r2SCAN+rVV10 gives tetragonal In7CdRb [No. 123] a mean atomic volume of 28.2 Å³ per atom.

r2SCAN+rVV10 predicts that trigonal HgSbO3 [No. 162] has a mean atomic volume of 18.1 Å³ per atom.

GGA-PBE gives tetragonal Be4CdS5 [No. 82] a mean atomic volume of 16.3 Å³ per atom.

GGA-PBEsol predicts that rhombohedral calcium metagermanate (CaGeO3) [No. 167] has a mean atomic volume of 14.2 Å³ per atom. Experimentally, CaGeO3 (Pnma) has a volume of 10.32 Å³/atom (diffraction).

rev-vdW-DF2 gives ScOF [Pmmn] a mean atomic volume of 11.9 Å³ per atom. In the lab, ScOF (P21/c) shows a volume of 11.46 Å³/atom (diffraction).

GGA-PBE predicts that trigonal NbTaBaO6 [No. 162] has a mean atomic volume of 16.0 Å³ per atom.

r²SCAN gives tetragonal MgCs2H4 [No. 139] a mean atomic volume of 19.6 Å³ per atom. When MgCs2H4 (Pnma) is measured, the volume is 23.59 Å³/atom (diffraction).

GGA-PBEsol predicts that AlTi2C MAX phase [No. 194] ((0001) in-plane biaxial strain of +1.5%) has a mean atomic volume of 13.9 Å³ per atom.

HSE predicts that monoclinic Berthollet's salt has a mean atomic volume of 18.1 Å³ per atom. In experiments on KClO3 (P21/m), the volume is 17.05 Å³/atom (diffraction).

PET-OMAD-S (machine-learned potential) gives ZrSi2-type hafnium disilicide a mean atomic volume of 15.9 Å³ per atom. In experiments on HfSi2 (Cmcm), the volume is 16.23 Å³/atom (diffraction).

r²SCAN gives monoclinic TiLaNa2O4 [No. 13] a mean atomic volume of 13.4 Å³ per atom.

GGA-PBEsol predicts that hexagonal InCuSn2 [No. 187] has a mean atomic volume of 22.8 Å³ per atom.

GGA-PBEsol gives orthorhombic W2HfB4 [No. 71] a mean atomic volume of 10.0 Å³ per atom.

r²SCAN gives cubic manganese orthogermanate (Mn2GeO4) [No. 227] a mean atomic volume of 11.1 Å³ per atom.

HSE gives alpha-lithium nitride a mean atomic volume of 10.7 Å³ per atom. Experimentally, it has a volume of 11.36 Å³/atom (diffraction).

r²SCAN predicts that tetragonal Cu2CsS2 [No. 139] has a mean atomic volume of 21.7 Å³ per atom.